First-principles data

formula	symmetry	case	theory	remark	result	measured
Cd2BeO3	Cmc21	Y atom occupying a Cd lattice site, in the growth that favours it most	r2SCAN with HSE06 band edges	further charges may be stable	midgap formation energy -0.85 eV	-
Al2TiBr8	C2/c	-	r2SCAN+U+rVV10	-	∂E_g/∂p -68.0 meV/GPa; theoretical band gap volume deformation potential 0.78 eV; theoretical rate of change of the minimum vertical gap with the natural logarithm of volume 0.55 eV; d ln μ/d ln V of the magnetic moment μ 0.00; modulus of hydrostatic compression 11.5 GPa	-
AsRhF6	R-3	-	HSE	-	theoretical direct band gap 3.524 eV	-
ZnGaAlS2O2	C2	-1% biaxial strain in the (001) plane	MACE-MPA-0 (machine-learned potential)	-	min. optical phonon freq. at Γ (imag. as negative) 92.87 cm-1	-
CoPt	Amm2	-	r²SCAN	-	cell volume per atom 13 Å³/atom	CoPt (P4/mmm): volume = 13.34 Å³/atom (diffraction)
Sn4SbTe2	R-3m	-	r²SCAN	-	D_calc 6.24 g/cm3; decomposition energy (negative if stable) 18 meV per atom; cohesive energy E_c 3.01 eV/atom; density of states at the Fermi energy 0.13 per eV per atom	-
CaCoS2O8	C2/m	-	r2SCANh	-	net magnetic moment μ 0.2 μB per atom	-
HfGeI6	R3	(0001) surface	r²SCAN	-	surface energy per unit area 0.0 J m-2	-
La12ZrCo7	R-3	-	r²SCAN	-	⟨q_Bader⟩(La) 0.74 e; ⟨q_Bader⟩(Zr) 1.09 e; ⟨q_Bader⟩(Co) -1.42 e	-
hexagonal ZnSe	-	at 300 K	r²SCAN	-	Λ_median of heat-carrying phonons 100 nm; median v_g (heat carriers) 2.2 km/s; median relaxation time τ of the heat carriers 39 ps	-
Ba4PdBi2Sb2	C2/m	-	r2SCAN shifted to the HSE06 gap+SOC	-	long-wavelength refractive index 3.70; electronic dielectric constant 13.7; index of refraction at 589 nm 3.65; birefringence Δn at long wavelengths 0.582; optical birefringence at 589 nm 0.836; direct absorption edge (α = 1 μm⁻¹) 0.72 eV	-
Fr2AsOF5	I4mm	at 3 GPa	r2SCAN+D3(BJ)	-	theoretical direct band gap 4.083 eV	-
bilayer with ZrSSe on top of MoxW1−xTe2 (x = 0.5)	-	-	HSE06 with r2SCAN's spin-orbit shift	unreliable, as it has next to no gap	theoretical energy gap of Mo0.5W0.5Te2 1.29 eV; theoretical energy gap of ZrSSe 1.38 eV	-
BaIn2RuO6	P63/mmc	-	r²SCAN	-	D_calc 6.12 g/cm3; decomposition energy (negative if stable) 351 meV per atom; cohesive energy E_c 4.62 eV/atom	-
LiHS	Pmc21	-	GLLB-SC	-	theoretical energy band gap 5.9 eV	-
LiV2O4	Imma	-	r2SCAN+U	-	formation energy -2.5 eV/atom	-
Hf3Ge2P	Immm	-	r²SCAN	-	unscreened plasma energy of the conduction electrons 4.37 eV; lowest principal unscreened plasma frequency 3.97 eV; lowest plasmon excitation energy 18.77 eV; solar absorptivity of the opaque material 50 %; visible transmittance T_vis at a film thickness of 10 nm 24 %; width of the energy range where the principal components of Re ε differ in sign 0.00 eV	-
MgCdSnF6	P312	-	r2SCAN shifted to the HSE06 gap	-	long-wavelength refractive index 1.64; electronic dielectric constant 2.69; index of refraction at 589 nm 1.67; birefringence Δn at long wavelengths 0.010; optical birefringence at 589 nm 0.009; Abbe number (ν_d) 27	-
Sc2MgZr3	Cmcm	-	r²SCAN	-	smallest zirconium–zirconium separation d_min 3.10 angstrom; Sc–Zr nearest-neighbor distance 3.12 angstrom; Sc–Mg nearest-neighbor distance 3.21 angstrom; smallest scandium–scandium separation d_min 3.22 angstrom	-
Cd4Te3Se	P-43m	-	HSE06+D3	-	theoretical energy band gap 1.5 eV	-
A15 Nb3Bi	-	-	HSE	-	cell volume per atom 19 Å³/atom	-
ScHfAg	Pnma	(001) surface plane, 12.0 Å film	HSE03	-	WF 3.7 eV	-
ordered MoSe1.5S0.5	P-6m2	at 600 K	r2SCAN+rVV10	-	Λ_median of heat-carrying phonons 65 nm; median v_g (heat carriers) 3.1 km/s; median relaxation time τ of the heat carriers 17 ps	-
AgInxAs1−xSe2 (x = 0.5)	R-3m	random solid solution	r²SCAN	-	mean nearest-neighbor In–Se bond distance 2.80 angstrom; mean nearest-neighbor As–Se bond distance 2.82 angstrom	-